First-principles data

[DFT (r2SCAN)] Zr5Sn3C (P63/mcm): volume = 20 Å³ per atom; vs lab value: volume = 19.82 Å³/atom (diffraction)